We ran r2SCAN+rVV10 on tetragonal rubidium azide (RbN₃) (space group P4/mmm) (window: 60 400) and found that its dominant Raman peak position (60–400 cm⁻¹ window) is 99 cm-1, its Raman scattering efficiency of the strongest peak in the 60–400 cm⁻¹ range is 1524.1 10⁻⁹ per cm and steradian, its Raman efficiency summed over all non-longitudinal modes between 60 and 400 cm⁻¹ is 1524.1 10⁻⁹ per cm and steradian, its area of the most intense Raman band in the 60–400 cm⁻¹ range as a percentage of the full-spectrum area is 94 % and its maximum phonon frequency ω_max at the Gamma point (no NAC) is 2139 cm-1. Experimentally, RbN3 (I4/mcm) has a highest zone-centre phonon of 2008 cm⁻¹ (infrared).